Calculated properties

Task: estimate the r²SCAN result for Pd2Pt9Ru [P4/mmm].
Answer: field gradient Vzz (Ru) 1.13 ×10²¹ V/m², quadrupole coupling size (Ru) 12.5 MHz, highest NQR line (Ru) 3.74 MHz, field gradient Vzz (Pd) -0.66 ×10²¹ V/m² and field gradient's asymmetry (Pd) 0.14

Task: estimate the r²SCAN result for HfNa2PaSe4 [P2/m].
Answer: largest spin moment within a sphere 1.20 μB

Task: estimate the r²SCAN result for Ba4Ce3O10 [I4/mmm].
Answer: hydrostatic bulk modulus 108 GPa

Task: estimate the r²SCAN+rVV10 result for HfSb2Sr [R-3m].
Answer: elastic constant (C11) 102 GPa, elastic constant (C12) 28.5 GPa, elastic constant (C13) 43.5 GPa, elastic constant (C33) 95.1 GPa, elastic constant (C44) 50.5 GPa and elastic constant (C14) 21.7 GPa

Task: estimate the r²SCAN result for Au2La3 [P4/mbm].
Answer: resistivity times mean free path along worst axis 20.0 ×10⁻¹⁶ Ω m²

Task: estimate the r²SCAN result for Au2IrZn8 [Immm].
Answer: absorption of a small sphere in water (400 to 700 nm) 17 μm²/μm³ and absorption of a small sphere in water (700 to 1350 nm) 3.7 μm²/μm³

Task: estimate the r²SCAN shifted to the HSE06 gap result for CaN6Sr3U2 [C2/m].
Answer: computed onset above band gap 0.10 eV, onset of direct absorption at 10 per μm 3.80 eV, direct absorption at 589 nm 1.2 per μm and efficiency of an ideal solar cell 0.5 μm thick by direct absorption 20.3 %

Task: estimate the r²SCAN result for AlGa5N2Sb4 [C2].
Answer: density 5.799 g/cm³, mean distance to the nearest neighbour 2.210 Å, lattice constant a 16.14 Å, lattice constant b 5.681 Å, lattice constant c 5.560 Å and β of the conventional cell 90.42 °

In the lab, MnSe2 (Pa-3) shows a volume of 22.02 Å³/atom (diffraction).
Q: What does rev-vdW-DF2 give for MnSe2 (manganese diselenide) [P-3m1] (ferromagnetic alignment)?
A: The volume is 19.9 Å³ per atom.

Task: estimate the r²SCAN result for Rb2Mo(O2)4 (rubidium tetraperoxomolybdate(VI)) [P21/c].
Answer: field gradient Vzz (Mo) -9.14 ×10²¹ V/m², field gradient's asymmetry (Mo) 0.12, quadrupole coupling size (Mo) 4.86 MHz and highest NQR line (Mo) 1.45 MHz

Task: estimate the r²SCAN+U result for Ba2K3O6U [C2/m].
Answer: electron mass (at 14° from the normal to the ab plane) 1.9 m_e, electron mass (along b) 3.6 m_e and electron mass (at 14° from a) 4.1 m_e

Task: estimate the r²SCAN shifted to the HSE06 gap result for Tl2SrSnO6 [R3].
Answer: computed onset above band gap 0.57 eV, onset of direct absorption at 10 per μm 2.60 eV, direct absorption at 589 nm 1.8 per μm and efficiency of an ideal solar cell 0.5 μm thick by direct absorption 16.7 %

Task: estimate the HSE result for Ti3NiSi3 [C2/m].
Answer: computed band gap 0.00 eV

Task: estimate the PET-OMAD-S (machine-learned potential) result for MgRh2Ta [P4/mmm].
Answer: lowest optical phonon at the zone centre (negative if imaginary) 119.8 cm⁻¹

Q: What does r²SCAN give for Cu3O12Pd4Y [Im-3]?
A: The magnetisation is 0.18 T and the spin polarisation at Fermi level is -14 %.

Task: estimate the r²SCAN result for Cu4MgSb [F-43m].
Answer: computed band gap 0.00 eV